Computed values

compound  symmetry  system  lab value  theory  remark  result
Mn2BrCl4  Fdd2, orthorhombic  -  -  r²SCAN+U+rVV10  -  n(Mn 3d) per atom summed over filled states 5.1; occupied Mn 3d band centre relative to E_F -3.62 eV; n(Br 4p) per atom summed over filled states 5.4; occupied Br 4p band centre relative to E_F -2.04 eV; n(Cl 3p) per atom summed over filled states 5.5; occupied Cl 3p band centre relative to E_F -2.60 eV
Li2HfF6  P-31m  Eu on Li's site  -  r²SCAN with HSE06 band edges  -  transition level ε(2+/+) measured from the VBM 4.97 eV; transition level ε(2+/+) measured down from the CBM 4.93 eV; transition level ε(+/0) measured from the VBM 8.75 eV; transition level ε(+/0) measured down from the CBM 1.15 eV; transition level ε(0/-) measured from the VBM 9.21 eV; transition level ε(0/-) measured down from the CBM 0.69 eV
YMnO3  P21/m, monoclinic  -  YMnO3 (hexagonal, P63cm): optical gap = 1.28 eV (single crystal, 298 K, absorption edge)  HSE06  -  calculated VBM–CBM gap 3.51 eV
PtCuZn  P3m1, trigonal  -  -  r2SCAN  -  Fermi-level density of states g(E_F) in the presence of SOC 0.25 per eV per atom; E_coh with spin-orbit coupling 3.83 eV atom⁻¹
BiAsSe3  P21/m, monoclinic  conduction-band electrons  -  HSE06+SOC  -  peak thermoelectric power factor per relaxation time at 300 K 3.9 ×10¹⁰ W/(m K² s); peak thermoelectric power factor per relaxation time at 600 K 12 ×10¹⁰ W/(m K² s); peak thermoelectric power factor per relaxation time at 900 K 22 ×10¹⁰ W/(m K² s)
HfV3O9  Cc  -  -  r²SCAN+U and HSE06  signs depend on the cell's orientation  piezoelectric strain constant d31 -1.8 pC/N; piezoelectric strain constant d32 -2.3 pC/N; piezoelectric strain constant d33 1.6 pC/N; piezoelectric strain constant d35 0.0 pC/N
SrGa4ThN6  Cm, monoclinic  -  -  PBEsol  -  optical dielectric constant 6.67; min ω_opt(Γ) 82 1/cm; ω_max(Γ) with LO–TO splitting 749 1/cm; mean infrared-active phonon frequency 194 1/cm
elpasolite Cs2LiCeCl6  -  -  -  r²SCAN+U  -  depth of the opposite-spin VBM below the overall VBM 2.11 eV; energy of the other spin channel's band edge above the conduction band minimum 0.86 eV
BiNbO4  Cmc21, orthorhombic  -0.75% equibiaxial strain in (001)  unstrained BiNbO4 (P-1): volume = 13.55 Å³/atom (diffraction)  HSE06  -  V/N 13.8 Å³/atom
a-O66.67Si33.33  -  Se on the O site (SeO)  -  HSE06  this method failed its lab check; a learned potential made the glass; HSE06 spreads holes too much in silica; often metastable  σ[ε(0/-1)] over sites, level referenced to the VBM 0.25 eV
LaCrFeP2  I-4m2, tetragonal  -  -  r2SCAN  -  formation energy -0.91 eV atom⁻¹
chalcopyrite BeSiN2  I-42d  -  -  r2SCAN  -  calculated E_g^dir 4.20 eV
TlBiS2  R-3m, rhombohedral  Sn on the Bi site (SnBi)  -  r²SCAN+rVV10 with HSE06 band edges  -  ZPL energy for electron capture by the 0 charge state 0.46 eV; Franck–Condon shift for electron capture at charge 0 0.42 eV; average phonon energy ⟨ħω⟩ for electron trapping at a defect of charge 0 24 meV; lower limit of the Huang-Rhys parameter for electron capture at q = 0 17.4; classical barrier for nonradiative electron capture in the 0 charge state 0.00 eV
Sc2Ni2In  Cmmm, orthorhombic  -  -  PBEsol  -  V/N 17.0 Å³/atom
Ta5W6Mo  Immm, orthorhombic  -  -  EAM (force field)  without LO-TO splitting  highest Γ-point phonon frequency 213 1/cm
Gd2WO6  P2/c, monoclinic  gadolinium-155 Mössbauer spectra  -  r2SCAN  -  mean isomer shift δ with respect to a source in SmPd3 0.55 mm/s